Simulation summary

AuIn2 (space group Fm-3m, #225), at 4 GPa by r²SCAN -> volume 22.4 Å³/atom; vs experiment: AuIn2 (Fm-3m) at ambient pressure: volume = 22.91 Å³/atom (diffraction)
B4 zinc oxide by PBE+D3(BJ) -> volume 12.0 Å³/atom; vs experiment: volume = 11.80 Å³/atom (diffraction)